First-principles data

crystal  symmetry  system  method  remark  result  observed
TaFe2  No. 227  -  r2SCAN  -  calculated energy gap 0.00 eV  TaFe2 (P63/mmc): band gap = 0 eV (metallic, no gap)
Fe2VSe4  No. 12  -  r2SCAN  -  average volume per atom 20.5 Å³/atom  -
InBiS2  No. 13  -  PBEsol  -  E_f -0.44 eV atom⁻¹  -
ZnGa2GeN4  I-42m  Al on Ge's site, in equilibrium with the phases into which the crystal would decompose  r2SCAN with HSE06 band edges  further charges may be stable  ΔEf(q = +1) with the Fermi energy at the VBM 2.51 eV; ΔEf(q = 0) with the Fermi energy at the VBM 2.23 eV; ΔEf(q = -1) with the Fermi energy at the VBM 2.60 eV  -
SrN2O6(100) on top of magnesium aluminate (100)  -  -  r2SCAN+rVV10  -  minimum atom–atom distance between film and substrate 1.90 Å  -
Nb5Ga  Cmmm  (110) surface, ending in half a plane of Ga over Nb  r2SCAN  -  surface energy γ 2.31 J/m^2  -
Pd9Pt2Zn  No. 123  -  r2SCAN  metallic, and in good metals electrons carry most of the heat  ratio of bulk modulus to shear modulus 3.45; compressional wave velocity 4.50 km s⁻¹; sound velocity vT (shear mode) 2.06 km s⁻¹; average sound velocity 2.32 km s⁻¹; Debye temp. 281 K; amorphous limit of the lattice thermal conductivity 0.79 W/m-K  -
VNi8B2  No. 12  -  r2SCAN  -  V 3d orbital occupancy per atom 3.9; barycentre of the filled part of the V 3d band referenced to the Fermi energy -2.58 eV; Ni 3d orbital occupancy per atom 8.8; barycentre of the filled part of the Ni 3d band referenced to the Fermi energy -2.15 eV; B 2p orbital occupancy per atom 2.8; barycentre of the filled part of the B 2p band referenced to the Fermi energy -4.69 eV  -